Simulation summary

| compound | symmetry | observed | method | remark | result |
|---|---|---|---|---|---|
| FeYSi₃ | I4mm | - | r2SCAN meta-GGA | - | calculated density 4.86 g/cc; formation energy ΔEcp relative to the most competing phases 51 meV atom⁻¹; energy of cohesion 5.04 eV/atom; DOS at EF 0.38 per eV per atom |
| VSbO4 | C2/c | VSbO4 (P42/mnm): density = 5980 kg/m³ | r2SCAN meta-GGA | - | calculated density 4.94 g/cc; energy of cohesion 5.11 eV/atom |
| Mo₇Al₅N₁₄ | Cmcm | - | DFT (PBEsol) | - | calculated density 6.75 g/cc; formation energy ΔEcp relative to the most competing phases 7 meV atom⁻¹; DOS at EF 0.14 per eV per atom |
| AlCr₃B₄ | Pmmm | a = 2.96, b = 2.98, c = 8.01 Å (diffraction, on the paper's own axes) | DFT (PBEsol) | - | calculated density 5.516 g/cc; average nearest-neighbour interatomic distance 1.948 Å; lattice parameter a 2.902 Å; unit cell dimension b 2.919 Å; unit cell dimension c 8.040 Å; average first-shell bond length around the Cr site 2.194 Å |
| Be₄MgSSe₄ | R3m | - | HSE06 hybrid DFT | - | calculated density 3.749 g/cc; average nearest-neighbour interatomic distance 2.217 Å; lattice parameter a 3.689 Å; unit cell dimension c 46.04 Å; average distance from the Mg site to its 4 nearest neighbors 2.474 Å |
| HfSbSiSe₆ | C2/m | - | r2SCAN+rVV10 | - | calculated density 5.50 g/cc; formation energy ΔEcp relative to the most competing phases 50 meV atom⁻¹; energy of cohesion 4.11 eV/atom |
| Bi2Se | P-3m1 | - | r2SCAN+rVV10 | - | calculated density 8.85 g/cc; formation energy ΔEcp relative to the most competing phases 58 meV atom⁻¹; energy of cohesion 2.76 eV/atom; DOS at EF 0.474 per eV per atom |
| ZrLi₂N₂ | P3̄m1 | - | rev-vdW-DF2 | - | calculated density 4.38 g/cc; formation energy ΔEcp relative to the most competing phases -112 meV atom⁻¹ |
| Ta₂Pb₂O₇ | C2/m | - | HSE06 hybrid DFT | - | calculated density 7.355 g/cc; average nearest-neighbour interatomic distance 1.971 Å; lattice parameter a 6.639 Å; unit cell dimension b 10.36 Å; unit cell dimension c 5.971 Å; lattice parameter β (conventional cell) 102.4 degrees |
| TiAg₂Te₃ | C2/m | - | r2SCAN+rVV10 | - | calculated density 6.84 g/cc; formation energy ΔEcp relative to the most competing phases 42 meV atom⁻¹; energy of cohesion 3.54 eV/atom |
| Ta8N13 | Pm | - | r2SCAN meta-GGA | - | calculated density 9.95 g/cc; formation energy ΔEcp relative to the most competing phases 32 meV atom⁻¹; energy of cohesion 7.24 eV/atom; DOS at EF 0.07 per eV per atom |
| La2SnO2 | I4/mmm | - | r2SCAN meta-GGA | - | calculated density 5.95 g/cc; formation energy ΔEcp relative to the most competing phases -10 meV atom⁻¹; energy of cohesion 6.10 eV/atom; DOS at EF 0.31 per eV per atom |
| theta-Al₂O₃ | - | density = 3.69 g/cm³ (θ) | r2SCAN+U | - | calculated density 3.62 g/cc |
| NiCu3 | P2/m | - | r2SCAN meta-GGA | elastically unstable | calculated density 9.26 g/cc |
| WCdSr₂O₆ | P2₁/c | - | r2SCAN+rVV10 | - | calculated density 6.97 g/cc; formation energy ΔEcp relative to the most competing phases -10 meV atom⁻¹; energy of cohesion 5.74 eV/atom |
| Cu₂SrSiS₄ | P4̄2₁m | Cu2SrSiS4 (phase not stated): density = 3.825 g/cm³ (X-ray density, trigonal) | r2SCAN meta-GGA | - | calculated density 3.690 g/cc; average nearest-neighbour interatomic distance 2.357 Å; lattice parameter a 5.993 Å; unit cell dimension c 9.297 Å |
| NbCrCa₂O₆ | I4/m | - | r2SCAN+U | - | calculated density 4.62 g/cc |
| Al₃RuNi₂ | P4/mmm | - | r2SCAN meta-GGA | - | calculated density 6.74 g/cc; energy of cohesion 5.10 eV/atom; DOS at EF 0.329 per eV per atom |
| amorphous Ge₀.₄₄Se₀.₃₂As₀.₂₄ | - | - | r2SCAN+rVV10 | a learned potential made the glass | mass density (ρ) 4.85 g/cc |
| InFeCeCl₆ | P4₂nm | - | r2SCAN+U | - | calculated density 3.24 g/cc; formation energy ΔEcp relative to the most competing phases 98 meV atom⁻¹ |
| amorphous Co₀.₆₇P₀.₁₈Ti₀.₁B₀.₀₅ | - | - | r2SCAN meta-GGA | a learned potential made the glass | mass density (ρ) 7.56 g/cc |
| InZn₂Zr | P4/mmm | - | r2SCAN meta-GGA | - | calculated density 7.72 g/cc; formation energy ΔEcp relative to the most competing phases -5 meV atom⁻¹; energy of cohesion 3.12 eV/atom; DOS at EF 0.33 per eV per atom |
| TaSnAlO₆ | P2₁2₁2 | - | r2SCAN+rVV10 | - | calculated density 7.36 g/cc; formation energy ΔEcp relative to the most competing phases 8 meV atom⁻¹; energy of cohesion 6.45 eV/atom |
| In₂ZrTi₃C₂ | P3̄m1 | - | r2SCAN meta-GGA | - | calculated density 6.377 g/cc; average nearest-neighbour interatomic distance 2.379 Å; lattice parameter a 3.195 Å; unit cell dimension c 28.77 Å; average distance from the Ti site to its 3 nearest neighbors 2.140 Å |